PbS2O7 in C2; r2SCANh; average volume per atom 16.1 Å^3/atom
monoclinic AsMnO4 in No. 14; r2SCAN+U; theoretical density 5.45 g/cm³
niccolite (AsNi); PET-OMAD-S (machine-learned potential); VRH shear modulus G 42.75 GPa; Young's modulus (Voigt–Reuss–Hill average) 116.6 GPa; elastic tensor component C11 190.1 GPa; elastic tensor component C12 126.0 GPa; elastic tensor component C13 110.9 GPa; elastic tensor component C33 211.5 GPa
cementite-type BFe3; r2SCAN meta-GGA; average volume per atom 9.9 Å^3/atom
fluorite-type NbH2 in Fm-3m, +2.4% uniaxial strain along [001]; PET-OMat-S (machine-learned potential); lowest optical-branch frequency at the BZ center (negative for an imaginary mode) 1060 cm-1
B3 AlAs, +2.25% uniaxial strain along [111], other dimensions held; HSE06 hybrid DFT; theoretical smallest valence-to-conduction band gap at the same k-point 2.593 eV [expt.: unstrained AlAs (F-43m): smallest direct gap = 3.13 eV (Gamma-Gamma)]
fcc Ir in No. 225, +3.6% uniaxial strain along [001]; r2SCAN meta-GGA; average volume per atom 14.5 Å^3/atom [expt.: unstrained Ir (Fm-3m): volume = 14.15 Å³/atom (diffraction)]
anatase TiO2 in I41/amd; DFT (PBEsol); VRH shear modulus G 57.15 GPa; Young's modulus (Voigt–Reuss–Hill average) 155.8 GPa; elastic tensor component C11 357.7 GPa; elastic tensor component C12 153.4 GPa; elastic tensor component C13 148.8 GPa [expt.: TiO2 (rutile, P42/mnm): shear modulus = 113.1 GPa, Young's modulus = 283 GPa (ceramic)]
CsFeZnAs2 in Pmma; r2SCAN meta-GGA; net spin moment 0.00 μB per atom
rhombohedral BiSbSnTe4 in No. 160, freestanding sheet, 1 layer; DFT-LDA; energy of cleavage 0.30 J/m^2
monoclinic AsB2Ca3H9 in No. 4; r2SCAN meta-GGA; average volume per atom 12.6 Å^3/atom
monoclinic Bi4O5Te in No. 12; HSE06 hybrid DFT; theoretical bandgap 2.06 eV